DFT results

When Rb2K2SeS (Pmn21) (+1% biaxial strain in the (010) plane, other dimensions held) is calculated with HSE06, the calculated band gap is 3.00 eV. We ran HSE06 on monoclinic PtFeBr6 (No. 15) and found that its calculated band gap is 1.99 eV. We ran PBEsol on CoPdB2 (P21/c) (2 + 2 superlattice) and found that its calculated band gap is 0.00 eV. We ran HISS on TlSbF4 (C2) (+2% biaxial strain in the (001) plane, other dimensions held) and found that its calculated band gap is 5.89 eV. When monoclinic AuAgNi8 (No. 10) is calculated with HSE06, the calculated band gap is 0.00 eV. When tetragonal Ni3Pt4Pd (No. 139) (under biaxial strain of +1.5% in the (110) plane, other dimensions fixed) is calculated with HSE06, the calculated band gap is 0.00 eV. When monoclinic Ag3GeF9 (No. 15) is calculated with HSE06, the calculated band gap is 1.04 eV. When tetragonal AlReGe (No. 107) is calculated with HSE06, the calculated band gap is 0.59 eV. We ran PBEsol on orthorhombic PtRu3 (No. 44) (at the lattice parameters of Ru3Ni) and found that its calculated band gap is 0.00 eV. When tetragonal CuNaK4O2Se (No. 123) is calculated with HSE06, the calculated band gap is 2.55 eV. When TaCu3Po4 (P-43m) is calculated with HSE06, the calculated band gap is 1.36 eV. We ran r2SCAN+SOC on Ba2IrO4 (I4/mmm) (+2% biaxial strain in the (001) plane, other dimensions held) and found that its calculated band gap is 0.00 eV. Measurements on Ba2IrO4 (I4/mmm) find a band gap of 0.11 eV (film, 295 K, optical absorption edge). When triclinic C12H8F6O3 (No. 2) is calculated with r2SCAN+rVV10, the calculated band gap is 3.41 eV. We ran LMBJ on rhombohedral LaRbS2 (No. 166) and found that its calculated band gap is 3.49 eV. In experiments on LaRbS2 (R-3m), the band gap is 3.84 eV (doped, band edge in photoluminescence excitation). We ran r2SCAN+U+rVV10 on TlMnSbI6 (P312) and found that its calculated band gap is 2.28 eV. We ran HSE06 on tetragonal InZnAu4Sr (No. 119) and found that its calculated band gap is 0.00 eV. When CN2OSe2 (P212121) (at 4 GPa) is calculated with vdW-DF3-opt1, the calculated band gap is 0.57 eV. When orthorhombic V7In24AsO56 (No. 42) is calculated with HSE06, the calculated band gap is 2.81 eV. We ran TPSSh on cubic WTiCu6Se8 (No. 216) and found that its calculated band gap is 1.57 eV. We ran HSE06 on MgGeN2 (R-3m) (+1.5% biaxial strain in the (10-10) plane) and found that its calculated band gap is 3.48 eV. Experimentally, MgGeN2 (Pna21) has a band gap of 4.28 eV (film, optical transmittance). When NbCo2Cu (Fm-3m) (+1.5% biaxial strain in the (001) plane) is calculated with LDA, the calculated band gap is 0.00 eV. We ran LDA on β-silicon nitride (uniaxial strain ε = -1.6% along [0001]) and found that its calculated band gap is 4.34 eV. In experiments on unstrained Si3N4 (amorphous), the band gap is 5.0 eV (approximate value). We ran HSE06 on trigonal Y2CI2 (No. 164) and found that its calculated band gap is 1.15 eV. When cubic CoFeTaTi (No. 216) (biaxially strained by -1% in the (001) plane) is calculated with LDA (VWN), the calculated band gap is 0.00 eV. When monoclinic LaSbSiO6 (No. 11) is calculated with HSE06, the calculated band gap is 4.36 eV. We ran HSE06 on tetragonal EuLi2GeSe4 (No. 121) and found that its calculated band gap is 1.80 eV. When alpha-calcium fluoride (biaxially strained by +1% in the (110) plane) is calculated with revPBE0, the calculated band gap is 10.37 eV. In the lab, unstrained CaF2 (Fm-3m) shows a band gap of 12.0 eV (approximate value). When tetragonal GaIr2Ti (No. 123) is calculated with HSE06, the calculated band gap is 0.00 eV. We ran HSE06 on monoclinic SnGa4Te7 (No. 7) and found that its calculated band gap is 1.69 eV. We ran HSE06 on trigonal Zn2CaF6 (No. 162) and found that its calculated band gap is 7.29 eV. We ran HSE06 on hexagonal PdSrTe (No. 194) and found that its calculated band gap is 0.49 eV. We ran HSE06 on tetragonal PaCeN2Se (No. 107) and found that its calculated band gap is 1.37 eV.